r²SCAN with HSE06's shift predicts that amorphous In92Zn8 oxide (remark: a learned potential made the glass) has a refractive index at 633 nm of 2.166.
r2SCAN gives LaIr₃Pd₂ (space group No. 191) a field gradient Vzz (La) of 6.01 ×10²¹ V/m², a field gradient's asymmetry (La) of 0.00, a quadrupole coupling size (La) of 29.9 MHz, a highest NQR line (La) of 6.41 MHz, a field gradient Vzz (Pd) of -7.97 ×10²¹ V/m² and a field gradient's asymmetry (Pd) of 0.00.
r2SCAN predicts that Y₅ZrIr₆ (space group No. 65) has a colour CIELAB (L*) of 74, a colour CIELAB (a*) of 8, a colour CIELAB (b*) of 16 and a colour CIELAB (C*) of 18.
HSE06 predicts that Li replacing Cd in BeCdSi₂P₄ (space group No. 82) has a transition level above valence band (0/-1) of 0.05 eV and a transition level below conduction band (0/-1) of 2.01 eV.
HSEsol predicts that Mo₄IrRhNi₂ (space group No. 123) has a volume of 13.3 Å³/atom.
r²SCAN+U predicts that bixbyite-type Fe₂O₃ (temp. 300 K) has a median free path (heat carriers) of 76 nm, a median speed (heat carriers) of 3.9 km/s and a median lifetime (heat carriers) of 13 ps.
r²SCAN+rVV10 predicts that KTb(C₂O₄)(SO₄)·H₂O (space group No. 14) (remark: 4f levels left out) has a theoretical least direct gap of 3.76 eV.
r²SCAN+rVV10 gives Ca₂CdAs₂ (space group No. 36) (temp. 300 K) a lattice thermal conductivity of 2.0 W/(m K), an isotopically pure lattice thermal conductivity of 2.0 W/(m K), a lattice thermal conductivity in 100 nm grains of 1.4 W/(m K), a lattice thermal diffusivity of 1.3 mm²/s, an isochoric heat capacity of 1.58 MJ/(m³ K) and a heat capacity weighted anharmonic linewidth percent of frequency of 2.2.
r²SCAN+rVV10 predicts that P4₂/mnm GeO₂(100) with a Pm3̄m VTc(110) overlayer (remark: this method failed a lab check: work of separation) has a work of separation of 4.15 J/m².
r2SCAN gives Sr₂AgGa (space group No. 11) a width of hyperbolic range of 0.00 eV and a mean interband ε2 from 800 to 2500 nm of 33.
r2SCAN predicts that La₃Rh₂(CN)₂N (space group No. 139) has a field gradient Vzz (Rh) of 5.49 ×10²¹ V/m², a field gradient's asymmetry (Rh) of 0.00, a field gradient Vzz (C) of -2.06 ×10²¹ V/m² and a field gradient's asymmetry (C) of 0.00.
r2SCAN predicts that Cs₃Ge₉(NH₃)₂ (space group No. 14) has an energy above hull of 11 meV/atom, a cohesive energy of 3.26 eV/atom and a density of 3.71 g/cm³.
r²SCAN+rVV10 and r²SCAN gives Sb₁₆Se₂₁S₃ (space group No. 2) an electron Frohlich coupling of 1.11, an electron polaron binding of 20 meV, an electron polaron mass of 0.49 m_e, a hole Frohlich coupling of 1.57, a hole polaron binding of 29 meV and a hole polaron mass of 1.4 m_e.
PBEsol gives Ta₂Ir₅Mn (space group No. 38) a volume of 14.4 Å³/atom.
RPBE predicts that the (100) face of Bi₅S₈ (space group No. 216) (remark: relaxed again to a volume 9% larger than its try's) has an adsorption energy of H by RPBE of -0.82 eV.
r²SCAN+rVV10 predicts that F4̄3m AlP(110) with a F4̄3m AlSb(110) overlayer has a work of separation of 0.874 J/m², a shortest distance across of 2.41 Å and an interface dipole of 0.0440 eV.
r2SCAN predicts that Y₂Ni₂SiC (space group No. 71) has an interband ε2 (0.5 eV) of 32, an interband ε2 (0.75 eV) of 22, an interband ε2 (1 eV) of 22, an interband ε2 (1.25 eV) of 15, an interband ε2 (1.5 eV) of 10 and an interband ε2 (2 eV) of 11.
r²SCAN+SOC predicts that 1T-PtS₂ (remark: The undoped crystal's own electrons and holes change the coefficient by 10 μV/K or more up to 10¹⁸ per cm³ at 600 K and up to 10¹⁹ at 900 K, and the second set's often at heavier doping and lower temperature too. Those values, of which some even have their sign reversed, hang on the gap, and on giving electrons and holes the same relaxation time. r2SCAN usually makes a gap too narrow. HSE06 gives these bands a gap of 1.30 eV) has a undoped Seebeck coefficient (600 K) of -259 μV/K and a undoped Seebeck coefficient (900 K) of -175 μV/K.
r²SCAN+U predicts that CdInVF₆ (space group No. 5) has a formation energy of -2.61 eV/atom.
r²SCAN+U gives MnZr₂TaO₈ (space group No. 12) a hole mass (at 10° from [10−1]) of 1.6 m_e, a hole mass (along b) of 3.6 m_e and a hole mass (at 13° from [101]) of 6.2 m_e.
r2SCAN gives CuGaSiSe4 (space group Ama2) an energy relative to the I-4 order of 50.27 meV/atom.
optB86b-vdW gives HgGaTe₂ (space group No. 140) a formation energy of -0.11 eV/atom.
r2SCAN predicts that NaSrBO3 (space group P21/c) has a mean phonon frequency (Na) of 231 cm-1, a mean phonon frequency (Sr) of 130 cm-1, a mean phonon frequency (B) of 909 cm-1 and a mean phonon frequency (O) of 445 cm-1.
r²SCAN+rVV10 gives Na₃TaSe₃S (space group No. 160) an electron density of states mass of 4.2 m_e, an effective density of conduction states at 300 K of 2.1e+20 per cm³, a distance to the next conduction band of 0.00 eV, a hole mass of 9.2 m_e, a hole density of states mass of 7.4 m_e and an effective density of valence states at 300 K of 5e+20 per cm³.
r²SCAN+rVV10 shifted to the HSE06 gap gives GaSiAsSe (space group No. 156) a refractive index at long wavelengths of 2.91, an electronic permittivity of 8.44, a refractive index at 589 nm of 3.23, a birefringence at long wavelengths of 0.184, a birefringence at 589 nm of 0.144 and an onset of direct absorption at 1 per μm of 2.40 eV.
GFN1-xTB (tight binding) predicts that GeSi₅C₂ (space group No. 38) has a density of states within about 0.2 eV of the Fermi level of 0.153 states/eV per atom.
When BaB6 (Pm-3m) is measured, the volume is 11.11 Å³/atom (diffraction). BLYP gives BaB₆ (space group No. 221) a volume of 11.4 Å³/atom.
r²SCAN+rVV10 shifted to the HSE06 gap gives C₁₅H₁₆INO₃ (space group No. 4) an onset of direct absorption at 1 per μm of 5.00 eV, a theoretical onset above band gap of 0.03 eV, an onset of direct absorption at 10 per μm of 5.18 eV, a direct absorption at 589 nm of 0.00 per μm and an efficiency of an ideal solar cell 0.5 μm thick by direct absorption of 0.0 %.
r²SCAN+rVV10 shifted to the HSE06 gap gives RbHg₃Br₇ (space group No. 12) a refractive index at long wavelengths of 2.06, an electronic permittivity of 4.25, a refractive index at 589 nm of 2.16, a birefringence at long wavelengths of 0.416, a birefringence at 589 nm of 0.488 and a Abbe number of 13.
SevenNet-l3i5 (machine-learned potential) gives VPt₃Zn₂ (space group No. 123) (+1.6% equibiaxial strain in (001)) an energy relative to the unstrained cell of 4.700 meV/atom and a mean in-plane stress, positive in tension of 3.145 GPa.
r²SCAN+rVV10 predicts that Ta₃SI₇ (space group No. 156) has an energy above hull of 0.0 meV/atom, a cohesive energy of 4.14 eV/atom, a density of 7.24 g/cm³ and a formation energy with spin-orbit coupling of -0.641 eV/atom.
r²SCAN+rVV10 with HSE06 band edges predicts that GaTe monolayer in contact with ZrSiTe (remark: this method failed a lab check: a barrier's change between two contacts, against spectra) has an electron barrier of 1.315 eV and a hole barrier of 0.808 eV.